DFT results

compound & symmetry & case & experimental value & method & remark & result \\
\hline
La$_2$Cu$_2$Pb & Cmmm & - & - & DFT (r2SCAN) & - & B$_0$ 61 GPa \\
(110) Ba$_5$Sr$_4$In$_4$ surface & I4/m & Sr-terminated, with In beneath & - & DFT (r2SCAN) & - & vacuum work function 2.67 eV \\
Pnma GeSe(001) on Pa-3 SrN2O6(110) & - & - & - & r²SCAN+rVV10 with HSE06 band edges & - & valence band discontinuity ΔE$_v$ (positive if higher in GeSe) 3.75 eV; conduction band discontinuity ΔE$_c$ (positive if higher in GeSe) -0.70 eV \\
Cu2GeS2Te & Imm2 & (100) surface, 3.9 Å film & - & HSEsol & doubtful: it includes the strain energy of another functional's geometry & surface energy σ 0.34 J/m2 \\
InSnTe3 & P-31m & - & - & r²SCAN+rVV10 shifted to the HSE06 gap & - & refractive index n (λ → ∞) 3.51; electronic dielectric constant 12.3; refractive index n (λ = 589 nm) 4.43; optical anisotropy Δn in the long-wavelength limit 0.518; birefringence at 589 nm 1.839; threshold energy for direct absorption of 1 per micrometer 1.26 eV \\
KPuBr$_6$ & R-3 & - & - & r²SCAN+U & - & K 3p PDOS per atom integrated over occupied states 6.0; DOS-weighted average of E − E$_{VBM}$ over occupied K 3p states -12.07 eV; Pu 6d PDOS per atom integrated over occupied states 2.5; Pu 5f PDOS per atom integrated over occupied states 4.9; DOS-weighted average of E − E$_{VBM}$ over occupied Pu 5f states -1.75 eV; Br 4p PDOS per atom integrated over occupied states 5.2 \\
buckhornite (Pb$_2$BiAuTe$_2$S$_3$) & - & - & - & hybrid DFT (HSE06) & - & calculated electronic band gap 0.00 eV \\
Mn6Ga2SnSi3 & Cmmm & - & - & DFT (r2SCAN) & doubtful: it relaxed to a cell whose proportions differ from the given one's by over 8% & V/N 13.7 Å³ per atom \\
Ba2MnS3 & Pnma & on the lattice of Ba2ZnS3 & unstrained Ba2MnS3 (orthorhombic Pnma): ordered moment = 3.38 μB (single crystal, for Mn, 4 K, single-crystal neutron diffraction) & DFT (r2SCAN) & - & m$_h$* (harmonic average over directions) 0.803 m0; max. atomic spin moment m$_s$ 4.077 Bohr magnetons \\
ScGeTaO$_6$ & P4$_2$nm & - & - & DFT (r2SCAN) & - & Ge–O nearest-neighbor distance 1.89 Å; Ta–O nearest-neighbor distance 1.95 Å; Sc–O nearest-neighbor distance 2.08 Å \\
K$_2$Mg$_5$Sn$_3$ & I4/mmm & - & - & DFT (r2SCAN) & only rough, in a semimetal & intermediate principal plasma energy normalized to the largest 1 \\
Mg$_{25.4}$Si$_{20}$O$_{33.3}$N$_{21.3}$ glass & - & - & - & DFT (r2SCAN) & a learned potential made the glass & energy of formation -2.150 eV per atom \\
Ni$_3$O$_4$ & Fd-3m & - & - & DFT (r2SCAN) & - & Curie temperature 706 K; MFA critical temperature T$_c$ 875 K; T$_{CW}$ -821 K; magnon bandwidth 291 meV \\
Cd$_2$BeO$_3$ & Cmc2$_1$ & - & - & r²SCANh & - & V/N 11.9 Å³ per atom \\
Mn5Sb & Cmmm & - & - & DFT (r2SCAN) & - & total magnetic moment per atom 0.52 μB per atom \\
C$_3$H$_9$Br$_2$IO & C2/c & - & - & DFT (PBEsol) & - & lowest q = 0 optical phonon frequency ν$_{opt}$ (minus sign if imaginary) 16.09 1/cm; average high-frequency dielectric constant 3.369; isotropically averaged refractive index n(λ → ∞) 1.835 \\
AgAl$_3$Bi$_2$Te$_2$ & P-4m2 & - & - & DFT (r2SCAN) & - & m$_h$* (harmonic average over directions) 0.119 m0 \\
SrFeOSe & Cmc2$_1$ & - & - & DFT (r2SCAN) & - & EFG tensor eigenvalue V$_{zz}$ for O 3.38 ×10²¹ V/m²; O-site field-gradient asymmetry parameter 0.37; magnitude of e²qQ/h at the O site 2.09 MHz; maximum oxygen nuclear quadrupole resonance (NQR) frequency 0.612 MHz; EFG tensor eigenvalue V$_{zz}$ for Se -6.39 ×10²¹ V/m²; Se-site field-gradient asymmetry parameter 0.88 \\
TiSi$_6$C$_7$ & Imm2 & Ge incorporated on the Si sublattice (site 1 of 3), 16.7% Ge doping & - & DFT (PBEsol) & - & calculated max. energy gap near E$_F$ 1.016 eV; calculated electronic gap between occupied and empty levels 1.016 eV \\
Ta4VW & Pmmm & 1 + 1 superlattice & - & hybrid DFT (HSE06) & - & calculated electronic band gap 0.00 eV \\
K$_2$SrZn$_2$O$_4$ & C2/m & temperature: 300 K & - & DFT (r2SCAN) & - & phonon frequency at which cumulative κ$_{lat}$ reaches 50% of the total 50 1/cm; phonon frequency at which cumulative κ$_{lat}$ reaches 90% of the total 158 1/cm \\
SnWSe2Te2 & P3m1 & - & - & r²SCAN+rVV10 & - & lowest q = 0 optical phonon frequency ν$_{opt}$ (minus sign if imaginary) 12.33 1/cm \\
Fe$_5$NiAl$_6$ & Cmmm & - & - & DFT (r2SCAN) & - & single-crystal elastic constant C11 210 GPa; single-crystal elastic constant C12 102 GPa; single-crystal elastic constant C13 120 GPa; single-crystal elastic constant C22 216 GPa; single-crystal elastic constant C23 113 GPa; single-crystal elastic constant C33 159 GPa \\
MgAgF$_3$ & R-3 & - & - & DFT (PBEsol) & - & calculated min. direct gap 1.806 eV \\
YFe$_5$B$_2$ & Immm & - & - & DFT (r2SCAN) & - & Y 4d PDOS per atom integrated over occupied states 2.3; centroid of the occupied Y 4d PDOS (E$_F$ = 0) -2.50 eV; Fe 3d PDOS per atom integrated over occupied states 6.7; centroid of the occupied Fe 3d PDOS (E$_F$ = 0) -2.58 eV; B 2p PDOS per atom integrated over occupied states 2.8; centroid of the occupied B 2p PDOS (E$_F$ = 0) -3.66 eV \\
NaNi$_2$O$_4$ & Pc & - & - & r²SCAN+U & - & total magnetic moment per atom 0.00 μB per atom \\
monoclinic ZrO$_2$(110) covered by hexagonal Mg(0001) & - & - & Mg on ZrO2: Schottky barrier for electrons = 2.6 eV (ALD film on (100) Si, internal photoemission) & r²SCAN+rVV10 with HSE06 band edges & this method failed a lab check: a barrier's change between two metals on one substrate & n-type barrier height 0.805 eV; p-type barrier height 4.40 eV \\
(010) strontium dioxide surface & Immm & 10.9 Å thick film & - & hybrid DFT (HSE06) & - & calculated electronic band gap 3.14 eV \\
tellurium(VI) oxide & Cmcm & - & - & r²SCAN+rVV10 & - & total magnetic moment per atom 0.00 μB per atom \\
Zr$_2$Mo$_3$Co & P6$_3$/mmc & - & - & DFT (r2SCAN) & - & G-modulus 51 GPa; Young's modulus 141 GPa \\
Rb$_3$K$_2$OsO$_6$ & C2/m & 189Os nuclear gamma resonance (NGR) spectrum & - & DFT (r2SCAN) & - & osmium isomer shift δ$_{IS}$ (rel. to Ir-189 source) -1.67 mm/s \\
Fe2Rh5Cu & I4/mmm & - & - & DFT (r2SCAN) & - & EFG tensor eigenvalue V$_{zz}$ for Fe 2.79 ×10²¹ V/m²; Fe-site field-gradient asymmetry parameter 0.00; EFG tensor eigenvalue V$_{zz}$ for Cu 0.11 ×10²¹ V/m²; Cu-site field-gradient asymmetry parameter 0.00; magnitude of e²qQ/h at the Cu site 0.603 MHz; maximum copper nuclear quadrupole resonance (NQR) frequency 0.301 MHz \\